First-principles data

Formula; Space group; Case; Method; Result; experiment
monoclinic FeSeO; P21/c; ε_biax = +2.4% in the (100) plane; HSE06+BSE; "energy of the lowest bright exciton 2.859 eV; refractive index at 589 nm with excitons 3.324"; -
MgNi2Sn; Fm-3m; -; PBEsol+SOC; "plasma energy 6.4 eV; root mean square Fermi speed 0.68 ×10⁶ m/s; states of both spins at Fermi level 0.48 per eV per atom; electron phonon coupling lambda 0.31; transport electron phonon coupling 0.35; phonon energy below which half of the transport coupling lies 13 meV"; -
triclinic C16H15NO3S; P-1; -; r2SCAN+rVV10; "quadrupole coupling size (S) 10.2 MHz; highest NQR line (S) 5.16 MHz"; -
24R-SiC; -; silicon-site vacancy (V_Si), lattice site 3a (0 0 0.71), growth environment most favourable for its incorporation; r2SCAN with HSE06 band edges; "formation energy with Fermi level at valence band top (charge +2) 3.43 eV; formation energy with Fermi level at valence band top (charge +1) 4.82 eV; formation energy with Fermi level at valence band top (charge 0) 6.90 eV; formation energy with Fermi level at valence band top (charge -1) 8.45 eV; formation energy with Fermi level at valence band top (charge -2) 10.97 eV; formation energy with Fermi level at valence band top (charge -3) 13.87 eV"; -
Sr0.5Pb0.5Zr0.25Hf0.75O3/BiScO3 interface (substrate: LaInO3(001)); -; -; a dielectric-dependent hybrid+SOC; "hole barrier from the first layer into the second 0.152 eV; calculated first layer's gap 4.347 eV; calculated second layer's gap 3.423 eV"; -
trigonal BaCu2GeS4; P3121; -; HSE06; "calculated least direct gap 2.45 eV; calculated band gap with spin-orbit coupling 2.41 eV"; band gap 2.49 eV (UV-vis diffuse reflectance)
hexagonal NH4In(HPO3)2; P63mc; -; r2SCAN+rVV10; formation energy -1.42 eV/atom; -
Pb2CdI6; P-31m; -; TASK; mean electron effective mass 0.83 m_e; -
tetragonal AcCu2GeSi; I4mm; -; r2SCAN; resistivity times mean free path along worst axis 16.6 ×10⁻¹⁶ Ω m²; -
tetragonal ScHfZnGa; P4mm; -; r2SCAN; "states at the Fermi level per eV per atom of its element (Sc 3d) 0.51; states at the Fermi level per eV per atom of its element (Hf 5d) 0.28; states at the Fermi level per eV per atom of its element (Zn 3d) 0.007; states at the Fermi level per eV per atom of its element (Ga 4s) 0.023; states at the Fermi level per eV per atom of its element (Ga 4p) 0.062"; -
rhombohedral Ni3Bi2Se2; R-3m; -; r2SCAN; "interband ε2 (0.5 eV) 16; interband ε2 (0.75 eV) 27; interband ε2 (1 eV) 29; interband ε2 (1.25 eV) 25; interband ε2 (1.5 eV) 24; interband ε2 (2 eV) 26"; -
(010) orthorhombic ordered Mg0.5Cd0.5S surface; Pna21; film thickness 4.1 Å; HSE06; calculated band gap 3.90 eV; -
Y2Sc2Ge2N; I4/mmm; -; r2SCAN+SOC; formation energy -1.36 eV/atom; -
monoclinic Mg3PtO2(BO3)2; C2/m; hole carriers; r2SCAN+SOC; "Seebeck coefficient at 300 K (doping 1e+18 per cm³) 672 μV/K; Seebeck coefficient at 300 K (doping 1e+19 per cm³) 474 μV/K; Seebeck coefficient at 300 K (doping 1e+20 per cm³) 278 μV/K; Seebeck coefficient at 300 K (doping 1e+21 per cm³) 110 μV/K"; -
rhombohedral C8H24O12Si8; R-3; -; r2SCAN+rVV10; volume 10.5 Å³/atom; -
orthorhombic BaLaCuTe3; Pnma; -; HSE06; calculated least direct gap 1.37 eV; -